DFT results

ILi (space group Fm-3m, cubic), (001)-plane biaxial strain: -0.75% by CHGNet 0.3.0+D3(BJ) (machine-learned potential) -> strain energy 0.497 meV atom⁻¹, average of the two in-plane principal stresses (tension taken as positive) -0.431 GPa
Cs3LaSb2 (space group Ibam) by r2SCAN+rVV10 -> volumetric mass density 4.16 g/cm³, cohesion energy 2.85 eV/atom
B$_6$NiV$_2$ (space group P6/mmm, hexagonal) by r²SCAN -> magnetic moment per atom 0.0 μ_B/atom
alpha-spodumene (AlLiO$_6$Si$_2$) by GGA-PBEsol -> average distance from Li to its 6 nearest neighbors 2.202 Å
K$_2$PtTe$_2$ (space group Immm, orthorhombic) by derived from perturbation theory for the dielectric response (r2SCAN) -> refractive index for light polarised along the slowest principal axis 3.09, average transverse effective charge of platinum 0.10 e
Al$_2$RhTi (space group P4/mmm, tetragonal) by GGA-PBEsol -> ρ$_{0λ}$ averaged over transport directions 9.878 10⁻¹⁶ Ω m², in-plane ρλ product 8.587 10⁻¹⁶ Ω m², ρλ along the c-axis 14.13 10⁻¹⁶ Ω m², Poisson's ratio (Hill) 0.307, v$_L$ (polycrystal) 6.536 km s⁻¹, isotropic aggregate V$_S$ 3.446 km s⁻¹
AlBrMgSe$_2$ (space group P3m1, trigonal) by r2SCAN+rVV10 -> formation energy -1.3 eV/atom
Pt$_2$SSe (space group P-4m2, tetragonal), temperature: 300, doping: 20 by r2SCAN's bands with HSE06's correction to the gap (with spin-orbit coupling) -> computed band gap (+) or band overlap (−) with spin–orbit coupling 1.29 eV
Ca$_5$O$_2$Sb$_2$ (space group Pbam, orthorhombic) by r²SCAN -> hole effective mass in the lightest direction 0.13 m0, hole effective mass in the heaviest direction 1.23 m0, valence-band DOS effective mass 0.54 m0, energy separation to the next band at the valence band maximum 0.12 eV, minimum energy spacing between the highest and second-highest valence bands near the band edge 0.05 eV, depth of the highest opposite-spin valence state below the valence band maximum 0.00 eV
NiAs-type NiTe by HSE03 -> computed bandgap 0.0 eV
BaF$_2$ (space group P-62m, hexagonal) by HSE -> computed smallest valence-to-conduction band separation at the same k-point 8.40 eV, volumetric mass density 5.42 g/cm³, energy above the lowest-energy combination of other phases 47 meV atom⁻¹ [experiment: BaF2 (Fm-3m): smallest direct gap 11.0 eV (far-UV reflectance); BaF2 (fluorite, Fm-3m): density 4.886 g/cm³ (298 K, X-ray density)]
B$_4$RuWY$_2$ (space group Pmn2$_1$, orthorhombic) by r²SCAN -> transport spin polarization (negative if minority spins dominate) 0.0 %, ω$_p$,min over all directions 0.86 eV, largest principal plasma frequency 1.14 eV, ρλ figure of merit 103.3 10⁻¹⁶ Ω m², resistivity times electron mean free path along the axis where the product is smallest 81.7 10⁻¹⁶ Ω m², resistivity × electron MFP, worst axis 124.2 10⁻¹⁶ Ω m²